Calculated properties

We ran DFT (r2SCAN) on Nb4O5 (Cmmm) and found that its bulk modulus is 229 GPa. When ZnYGaSn (Pmmm) is calculated with MACE-MPA-0 (machine-learned potential), the bulk modulus is 62 GPa. When BiInO3 (R3c) is calculated with r2SCAN+rVV10, the bulk modulus is 102 GPa. We ran SevenNet-l3i5 (machine-learned potential) on cubic Pb$_2$AlTaO$_6$ (lead aluminum tantalum oxide) (Fm$\bar{3}$m) and found that its bulk modulus is 177 GPa. We ran DFT (PBEsol) on monoclinic SrCuInSe$_3$ (strontium copper indium selenide) (P2$_1$/m) and found that its bulk modulus is 48 GPa. We ran DFT (r2SCAN) on SrCa11 (P4/mmm) and found that its bulk modulus is 17 GPa. When MnP-type nickel monosilicide (Pnma) is calculated with DFT (PBEsol), the bulk modulus is 185 GPa. Experiment gives it a bulk modulus of 165 GPa (powder, 300 K, synchrotron X-ray diffraction in a diamond anvil cell). When PbZrMoO6 (R3m) is calculated with DFT (r2SCAN), the bulk modulus is 119 GPa. When hexagonal intermetallic SrAu$_2$Sn (P6$_3$/mmc) is calculated with DFT (r2SCAN), the bulk modulus is 52 GPa. When triclinic GaAlCs$_2$C$_4$O$_{12}$ (P$\bar{1}$) is calculated with MACE-MPA-0 (machine-learned potential), the bulk modulus is 53 GPa. When tetragonal InAgSiSe$_4$ (I$\bar{4}$) is calculated with r2SCAN+rVV10, the bulk modulus is 38 GPa. When cubic Sr$_3$Ir$_4$Ge$_4$ (strontium iridium germanide) (I$\bar{4}$3m) is calculated with DFT (r2SCAN), the bulk modulus is 122 GPa.